Within r2SCAN, tetragonal Pd2Au2Bi in P4/mbm, No. 127 is found to have a density of states N(E) averaged over approximately EF ± 0.4 eV of 0.418 states/eV per atom.

Within HSE06, electrons in Er2O2Se in P-3m1 is found to have a maximum S²σ/τ at room temperature of 9.0 ×10¹⁰ W/(m K² s), a maximum S²σ/τ at 600 K of 25 ×10¹⁰ W/(m K² s) and a maximum S²σ/τ at 900 K of 43 ×10¹⁰ W/(m K² s).

hexagonal Sc3CoIn in P6_3/mmc, No. 194 (uniaxial strain ε = -1.6% along [1-100]) was studied in PBEsol+DMFT, where its largest long-lived d-shell local moment in the paramagnetic state equals 0.023 μ_B, its instantaneous d-shell moment (maximum over sites) equals 1.368 μ_B and its effective mass enhancement equals 1.024.

fingerite (Cu11V6O26) was studied in r2SCAN+U, where its lowest optical phonon frequency equals 54 cm^-1.

A neutral antimony vacancy (V_{Sb}) in hexagonal La6ZnSb2 in P-62m, No. 189 (Sb-rich) was studied in r2SCAN+rVV10, where its E_form equals 4.3 eV.

Within r2SCAN, orthorhombic La2OSeCl2 in Pmc2_1, No. 26 is found to have a La–O nearest-neighbor distance of 2.27 Å, a La–Cl nearest-neighbor distance of 2.94 Å and a La–Se nearest-neighbor distance of 3.09 Å.

Within r2SCAN+SOC, trigonal NbWSiC3 in P3m1, No. 156 (ε_biax = +0.8% in the (10-10) plane) is found to have a V/N of 13 A^3/atom.

hexagonal HgMo3Se6 in P-6m2, No. 187 was studied in r2SCAN+rVV10, where its bulk modulus equals 47 GPa.

Within r2SCAN with HSE06 band edges, Mg on Y's site in Y6SeO12 in R-3 (remark: further charges may be stable) is found to have a trap level Et − Ev (+/-) of 1.16 eV and a trap depth Ec − Et (+/-) of 2.75 eV.

Within r2SCAN, orthorhombic Y6Pt2Sn in Immm, No. 71 is found to have a reflectivity (450 nm) of 43 %, a reflectivity (550 nm) of 49 %, a reflectivity (633 nm) of 54 % and a reflectivity (650 nm) of 54 %.

Within r2SCAN, orthorhombic Pd8Sn2B in Immm, No. 71 is found to have a real part ε1 of the complex permittivity for 633 nm light of -5.7 and an imaginary part of the dielectric function at 633 nm of 15.

A germanium vacancy (V_{Ge}) in monoclinic LaInGeS4 in P2_1, No. 4 was studied in r2SCAN+rVV10 with HSE06 band edges, where its no. of unpaired electrons for defect charge +4 equals 0.00, its no. of unpaired electrons for defect charge 0 equals 0.00, its no. of unpaired electrons for defect charge -1 equals 1 and its no. of unpaired electrons for defect charge -2 equals 0.00.

glassy Si0.5Al0.4Ge0.1Ox was studied in r2SCAN+rVV10 (remark: a learned potential made the glass), where its isochoric specific heat capacity from harmonic phonons at 100 K equals 0.251 kJ/(kg K), its isochoric specific heat capacity from harmonic phonons at 150 K equals 0.400 kJ/(kg K), its isochoric specific heat capacity from harmonic phonons at 200 K equals 0.526 kJ/(kg K), its isochoric specific heat capacity from harmonic phonons at 250 K equals 0.630 kJ/(kg K), its isochoric specific heat capacity from harmonic phonons at room temperature equals 0.715 kJ/(kg K) and its isochoric specific heat capacity from harmonic phonons at 400 K equals 0.841 kJ/(kg K).

Within rVV10, triclinic C10H3Br2Cl2IN2 in P1, No. 1 is found to have a V/N of 16 A^3/atom. As measured, it has a volume of 16.71 Å³/atom (110 K, diffraction).

Within r2SCAN, orthorhombic ScPtZn4 in Pmma, No. 51 is found to have an interband part of Im ε(ω) at a photon energy of 3 eV of 12 and an interband part of Im ε(ω) at a photon energy of 5 eV of 7.4.

Within r2SCAN, AgHgGe2O6 in C2/c is found to have a net spin moment of 0.0 μB per atom.

NiAs-type chromium(II) sulfide (lattice fixed to that of NbS) was studied in MACE-MPA-0 (machine-learned potential), where its minimum optical phonon frequency ω_min at the Γ point (imaginary modes negative) equals -80.41 cm^-1.

Within r2SCAN+SOC, electron transport in trigonal CaAl2Si2 in P-3m1, No. 164 (remark: The undoped crystal's own electrons and holes change the coefficient by 10 μV/K or more up to 10²⁰ per cm³ at 300 K, up to 10²⁰ at 600 K and up to 10²¹ at 900 K, and the second set's often at heavier doping and lower temperature too. Those values hang on the overlap, and on giving electrons and holes the same relaxation time. r2SCAN can close a real gap. HSE06 gives these bands no gap) is found to have a Seebeck coefficient S at T = 600 K and doping concentration 1e+18 cm⁻³ of -35 μV/K, a Seebeck coefficient S at T = 600 K and doping concentration 1e+19 cm⁻³ of -36 μV/K, a Seebeck coefficient S at T = 600 K and doping concentration 1e+20 cm⁻³ of -44 μV/K and a Seebeck coefficient S at T = 600 K and doping concentration 1e+21 cm⁻³ of -52 μV/K.

Ti2Nb4Ge5 in Ibam was studied in r2SCAN, where its electron occupation of the 3d subshell per titanium atom equals 3.0, its mean energy of the filled titanium 3d states measured from the Fermi level equals -1.85 eV, its electron occupation of the 4d subshell per niobium atom equals 4.3, its mean energy of the filled niobium 4d states measured from the Fermi level equals -2.47 eV, its electron occupation of the 4s subshell per germanium atom equals 1.3 and its mean energy of the filled germanium 4s states measured from the Fermi level equals -9.38 eV.

Within r2SCAN, Zn3Hg2Te5 in R3m is found to have a calculated minimum direct energy gap of 0.530 eV.

Within r2SCAN+rVV10 shifted to the HSE06 gap, orthorhombic TlScP2S6 in Fdd2, No. 43 is found to have an absorption threshold for vertical transitions at α = 1 μm⁻¹ of 3.31 eV, a calculated offset of the absorption onset above the band gap of 0.03 eV, an absorption threshold for vertical transitions at α = 10 μm⁻¹ of 3.53 eV, a direct-transition absorption coefficient α(589 nm) of 0.00 per μm and a maximum theoretical PV efficiency for a 0.5-micrometer-thick absorber (direct absorption only) of 2.2 %.

triclinic Li5Ni4MnO10 in P-1, No. 2 was studied in r2SCAN+U, where its effective DOS Nv (T = 300 K) equals 1.7e+20 cm⁻³, its energy separation to the next valence band of the same spin equals 0.03 eV and its E_VBM − E_VBM(opposite spin) equals 0.82 eV.

Within r2SCAN shifted to the HSE06 gap, RbNd(CO3)2 in C2/c (remark: 4f levels left out) is found to have an absorption threshold for vertical transitions at α = 1 μm⁻¹ of 6.76 eV, a calculated offset of the absorption onset above the band gap of 0.74 eV, an absorption threshold for vertical transitions at α = 10 μm⁻¹ of 7.43 eV, a direct-transition absorption coefficient α(589 nm) of 0.00 per μm and a maximum theoretical PV efficiency for a 0.5-micrometer-thick absorber (direct absorption only) of 0.0 %.

trigonal LaCr(PO4)2 in P-3, No. 147 was studied in r2SCAN+U and HSE06, where its static dielectric constant ε0 equals 19.

Within r2SCAN, tetragonal Mg3AgSn2 in P4/mmm, No. 123 is found to have an absorption cross section per particle volume (C_abs/V) for a small sphere immersed in water, 400 to 700 nm of 11 μm²/μm³ and an absorption cross section per particle volume (C_abs/V) for a small sphere immersed in water, 700 to 1350 nm of 1.5 μm²/μm³.

Within r2SCAN+U, monoclinic KTi2F7 in P2/m, No. 10 (remark: has imaginary modes) is found to have a most imaginary phonon frequency of -158 cm^-1, a highest lattice vibrational frequency of 652 cm^-1 and a highest zone-center longitudinal optical phonon frequency of 652 cm^-1.

monoclinic ferric titanate (Fe2TiO5) in C2/c, No. 15 (at 300 kelvin) was studied in r2SCAN+U, where its 50% quantile of the κL-weighted phonon frequency distribution for a 100 nm grain size equals 98 cm^-1 and its 90% quantile of the κL-weighted phonon frequency distribution for a 100 nm grain size equals 286 cm^-1.

Within r2SCAN+rVV10, trigonal V2Mo3O14 in P3, No. 143 is found to have a net spin moment of 0.0 μB per atom.

Mg4ZnO5 in I4/m was studied in r2SCAN+rVV10, where its V/N equals 9 A^3/atom.

tetragonal ScZrZnAl in P4mm, No. 99 was studied in r2SCAN, where its bulk modulus equals 97 GPa.

Within r2SCAN+rVV10, monoclinic Na3ScSb2Te6 in C2/m, No. 12 is found to have a calculated Eg^dir of 1.41 eV and a calculated band gap including spin-orbit coupling of 1.19 eV.

rhombohedral C16H12I2 in R-3m, No. 166 was studied in r2SCAN+rVV10, where its bulk modulus equals 12 GPa.